Formula & Space group & System & measured & Theory & V/N [A^3/atom] \\
\hline
delafossite CuRhO2 & R-3m & +1.6% biaxial strain in the (0001) plane & unstrained CuRhO2 (R-3m): volume 11.71 Å³/atom (diffraction) & DFT-PBEsol & 11.9 \\
fcc metallic lead & - & - & volume 30.33 Å³/atom (diffraction) & DFT-PBEsol & 30.0 \\
HfAu2Al & Fm-3m & - & - & DFT-PBEsol & 17.4 \\
cubic niobium(IV) carbide & - & - & volume 11.16 Å³/atom (diffraction) & DFT (LDA) & 10.8 \\
CaCo$_{2}$Ge$_{2}$ & I4/mmm & - & - & DFT (r2SCAN) & 15.9 \\
Th$_{3}$GeC$_{2}$ & P6$_{3}$/mmc & - & - & DFT-PBEsol & 21.5 \\
caesium aluminate (CsAlO$_{2}$) & Fd-3m & - & volume 16.60 Å³/atom (diffraction) & hybrid DFT (HSE06) & 16.8 \\
CsIrO$_{4}$ & I4$_{1}$/amd & - & - & DFT (r2SCAN) & 20.7 \\